Computed values

## tetragonal Na2AlGaSe4 (I-42m)
PBEsol results
remark: without LO-TO splitting
top zone-centre optical mode: 365 cm⁻¹

## trigonal Sc2In4O9 (P-3c1)
r²SCANh results
remark: without LO-TO splitting
top zone-centre optical mode: 656 cm⁻¹

## tetragonal KAu2PO4 (I-42m)
MACE-MPA-0 (machine-learned potential) results
remark: without LO-TO splitting
top zone-centre optical mode: 831 cm⁻¹

## orthorhombic Zr2RuSi2 (Immm), uniaxially strained by +1% along [001]
HSE06 results
remark: without LO-TO splitting
top zone-centre optical mode: 443 cm⁻¹

## monoclinic ordered Sn0.75Ge0.25Se (Pm)
rVV10 results
remark: without LO-TO splitting
top zone-centre optical mode: 191 cm⁻¹

## orthorhombic palladium diantimonide (PdSb2) (Pnnm), ε = +2.4% along [010], all other strain components zero
PET-OMAD-S (machine-learned potential) results
remark: without LO-TO splitting
top zone-centre optical mode: 190 cm⁻¹

## tetragonal RhCu2Zn3 (P4/mmm)
PBEsol results
remark: without LO-TO splitting
top zone-centre optical mode: 228 cm⁻¹

## orthorhombic WNbFe (Imma)
r2SCAN results
remark: without LO-TO splitting
top zone-centre optical mode: 388 cm⁻¹

## trigonal Y2CN2O2 (P-3m1), in the Lu2CN2O2 lattice
r2SCAN results
remark: without LO-TO splitting
top zone-centre optical mode: 2191 cm⁻¹

## cubic Cr6GaP (Pm-3)
PBEsol results
remark: without LO-TO splitting
top zone-centre optical mode: 365 cm⁻¹

## tetragonal La2RhCuB2N2 (P-4m2)
HSE06 results
remark: without LO-TO splitting
top zone-centre optical mode: 1063 cm⁻¹

## scheelite-type zirconium germanate, -0.8% equibiaxial strain in (100)
PBEsol results
remark: without LO-TO splitting
top zone-centre optical mode: 774 cm⁻¹
experiment: unstrained ZrGeO4 (I41/a): highest zone-centre phonon 802 cm⁻¹ (powder, Raman spectroscopy)

## orthorhombic RbCdZrF7 (Cmcm)
r2SCAN results
remark: has imaginary modes; without LO-TO splitting
top zone-centre optical mode: 588 cm⁻¹

## 2H-tungsten diselenide, uniaxially strained by -1.5% along [11-20]
rev-vdW-DF2 results
remark: without LO-TO splitting
top zone-centre optical mode: 302 cm⁻¹
experiment: unstrained WSe2 (P63/mmc): highest zone-centre phonon 310 cm⁻¹ (resonant Raman scattering)

## monoclinic Mg2Cd2STe3 (Cm), -3.6% equibiaxial strain in (001)
r2SCAN results
remark: without LO-TO splitting
top zone-centre optical mode: 305 cm⁻¹

## ZnSbN (Cm)
r²SCAN+rVV10 results
remark: has imaginary modes; without LO-TO splitting
top zone-centre optical mode: 2391 cm⁻¹

## trigonal MgLaCuP2 (P3m1), -2.4% equibiaxial strain in (11-20)
PBEsol results
remark: without LO-TO splitting
top zone-centre optical mode: 396 cm⁻¹

## orthorhombic La2S2BrI (Pmm2)
r²SCAN+D4 results
remark: without LO-TO splitting
top zone-centre optical mode: 265 cm⁻¹

## CoZn13 (C2/m)
r2SCAN results
remark: has imaginary modes; without LO-TO splitting
top zone-centre optical mode: 265 cm⁻¹

## Mn3O2(BO3) (Pbam)
r²SCAN+U results
remark: without LO-TO splitting
top zone-centre optical mode: 1296 cm⁻¹

## Lu3ScTe3O4 (Amm2)
PBEsol results
remark: without LO-TO splitting
top zone-centre optical mode: 478 cm⁻¹

## LuMgTi4Co6 (I4/mmm)
r2SCAN results
remark: doubtful; without LO-TO splitting
top zone-centre optical mode: 327 cm⁻¹

## monoclinic MgCdZnS3 (Cm)
PBEsol results
remark: without LO-TO splitting
top zone-centre optical mode: 349 cm⁻¹

## tetragonal NaAg4Cl5 (I4/mmm)
PET-MAD-S 1.6+D3(BJ) (machine-learned potential) results
remark: without LO-TO splitting
top zone-centre optical mode: 208 cm⁻¹

## monoclinic Ti3MoAl4 (C2/m)
PBEsol results
remark: without LO-TO splitting
top zone-centre optical mode: 358 cm⁻¹

## monoclinic Cd4Hg2S3TeSe2 (Cm), (001) plane strained biaxially by -3.6%, remaining dimensions unchanged
PBEsol results
remark: without LO-TO splitting
top zone-centre optical mode: 317 cm⁻¹

## trigonal Hg6S2Se3Te (P3m1)
PBEsol results
remark: without LO-TO splitting
top zone-centre optical mode: 256 cm⁻¹

## orthorhombic LaYMn2Co2P4 (C222)
r2SCAN results
remark: without LO-TO splitting
top zone-centre optical mode: 430 cm⁻¹

## L12 Ni3Ge, ε = +1.6% along [111], all other strain components zero
LDA results
remark: without LO-TO splitting
top zone-centre optical mode: 299 cm⁻¹

## monoclinic Nb2MoO8 (C2/m)
PET-OMAD-S (machine-learned potential) results
remark: without LO-TO splitting
top zone-centre optical mode: 925 cm⁻¹

## Cr3N (P6322), -1.5% biaxial strain in the (0001) plane
r2SCAN results
remark: without LO-TO splitting
top zone-centre optical mode: 701 cm⁻¹

## rhombohedral Cd2ScBiO6 (R3)
HSE06 results
remark: without LO-TO splitting
top zone-centre optical mode: 675 cm⁻¹